Calculated properties

ordered Hg$_{0.5}$Cd$_{0.5}$S in No. 115, calculated at 300 K
functional: r2SCAN+rVV10
wavenumber below which modes carry 50% of the heat in a polycrystal with 100 nm grains: 53 1/cm
wavenumber below which modes carry 90% of the heat in a polycrystal with 100 nm grains: 115 1/cm

Ca3 Mg2 Zn9 in No. 71
functional: DFT-r2SCAN
electronic density of states at the Fermi level N(E$_F$): 0.35 per eV per atom

PdF2-type magnesium fluoride (110) surface, outermost layer F, subsurface Mg$_2$F$_2$
functional: DFT-r2SCAN
surface relaxation Δz of the outer F atoms (relative to the slab center, outward positive): 0.05 angstrom

hexagonal lanthanum oxide, defect pair of H at an interstitial site and an Y dopant on a La site
functional: PBE0
(−1/+1) charge transition level above the VBM: 3.80 eV

B1 F2 in No. 14
functional: PET-OMat-S+D3(BJ) (machine-learned potential)
cell volume per atom: 14 Å3/atom
expt.: volume 14.07 Å³/atom (diffraction)

Hf1 Rh2 Si1 in No. 63
functional: DFT-r2SCAN
volume-normalized absorption cross section of a small nanosphere in water (400–700 nm): 13 μm²/μm³
volume-normalized absorption cross section of a small nanosphere in water (700–1350 nm): 4.4 μm²/μm³

Al1 Bi9 Ca11 in No. 45
functional: r2SCAN+rVV10
energy above the convex hull: 0.0 meV atom⁻¹
cohesive energy E$_c$: 3.44 eV atom⁻¹
mass per unit volume: 6.01 g/cm³
DFT+SOC formation energy: -0.980 eV atom⁻¹

Au1 La1 Ni2 in No. 51
functional: DFT-r2SCAN
electron occupation of the 5d subshell per lanthanum atom: 2.4
centroid of the occupied La 5d PDOS (E$_F$ = 0): -2.85 eV
electron occupation of the 4f subshell per lanthanum atom: 0.2
centroid of the occupied La 4f PDOS (E$_F$ = 0): -2.19 eV
electron occupation of the 3d subshell per nickel atom: 8.9
centroid of the occupied Ni 3d PDOS (E$_F$ = 0): -1.75 eV

Mn1 Mo3 N2 in No. 44, double counting: following, bands: r2scan, kelvin: 600
functional: r2SCAN+DMFT at 600 K
minimum of the magnetic-ion character at the VBM and at the CBM (DMFT, 0 if gapless or if the gap is set by a wide band): 0.00 %

Bi3 Mn1 Rh1 in No. 65
functional: r2SCAN+rVV10
maximum spin moment within an atomic sphere: 4.20 μ_B

C4 N3 Ta3 Ti4 in No. 166
functional: DFT-r2SCAN
cell volume per atom: 10 Å3/atom

ordered LuW$_{0.5}$Mo$_{0.5}$ in No. 99
functional: DFT-r2SCAN
formation energy per atom: 0.1 eV atom⁻¹

Cu3 Na3 S2 Se1 in No. 63
functional: r2SCAN+rVV10 with independent particles and HSE06's gap, where absorption reaches 1 per μm
photon energy at α = 1 × 10⁴ cm⁻¹: 1.47 eV

gadolinium hexaboride (110) surface in No. 221, outermost layer a half layer of GdB$_2$, subsurface 2 B
functional: DFT-r2SCAN
surface relaxation Δz of the outer Gd atoms (relative to the slab center, outward positive): -0.39 angstrom
surface relaxation Δz of the outer B atoms (relative to the slab center, outward positive): -0.06 angstrom

Cs2 P3 Se6 in No. 14
functional: r2SCAN+rVV10
⟨q$_{Bader}$⟩(Cs): 0.81 e
⟨q$_{Bader}$⟩(P): 0.36 e
⟨q$_{Bader}$⟩(Se): -0.45 e

Cu7 O16 Y4 in No. 2
functional: DFT-r2SCAN
cell volume per atom: 11 Å3/atom

Au1 Ba1 Ce1 Se3 in No. 63
functional: r2SCAN+rVV10 shifted to the HSE06 gap
static refractive index n(0): 2.51
high-frequency dielectric constant: 6.30
optical constant n at 589 nm: 2.66
long-wavelength birefringence: 0.054
birefringence value (Δn) at λ = 589 nm: 0.069
direct optical absorption onset E$_{onset}$ at 1 μm⁻¹: 2.50 eV

SrAu6Ge2 in P4/mmm
functional: DFT-r2SCAN
⟨q$_{Bader}$⟩(Sr): 1.47 e
⟨q$_{Bader}$⟩(Au): -0.29 e
⟨q$_{Bader}$⟩(Ge): 0.14 e

Ca2 Ni3 Sn5 in No. 72, 119Sn Mössbauer parameters
functional: DFT-r2SCAN
mean IS (vs. CaSnO$_3$ or SnO$_2$): 1.93 mm/s

MgSnF6 in Fm-3m, at 16 GPa
functional: DFT-r2SCAN
cell parameter a: 7.524 angstrom
mass per unit volume: 4.008 g/cm³
avg. NN distance r$_{NN}$: 1.860 angstrom
min. Mg–1NN distance: 1.852 angstrom
d$_{max}$ from Mg to its first coordination shell: 1.852 angstrom
relative change in volume ΔV/V$_0$: -12.89 %

Al4 Co1 O8 Zn1 in No. 216
functional: r2SCAN+U shifted to the HSE06 gap
direct optical absorption onset E$_{onset}$ at 10 μm⁻¹: 6.13 eV
absorption coefficient at 589 nm from direct transitions: 0.00 per μm
η$_{max}$ of an ideal 0.5 μm thick solar cell (direct transitions only): 0.0 %

Ba2WO5 in Pnma, O vacancy, site 4a at 0 0 0
functional: DFT-HSE06
remark: further charges may be stable
(+1/+2) charge transition level above the VBM: 3.78 eV
(+1/+2) charge transition level below the CBM: 0.53 eV
(0/+1) charge transition level above the VBM: 3.91 eV
(0/+1) charge transition level below the CBM: 0.40 eV

Bi2 Hg1 in No. 139
functional: r2SCAN+rVV10
unscreened Drude plasma frequency ħω_p: 8.21 eV
smallest principal Drude plasma energy ħω_p: 7.20 eV
energy of the lowest-lying plasmon: 11.03 eV
localised surface plasmon Q factor (−ε$_1$/ε$_2$) for 633 nm light: 0.76
fraction of incident sunlight absorbed by an opaque specimen: 22 %
visible light transmittance of a 10 nm film: 24 %

Na2CaNpCl8 in P2/m
functional: r2SCAN+U
formation energy per atom: -2.2 eV atom⁻¹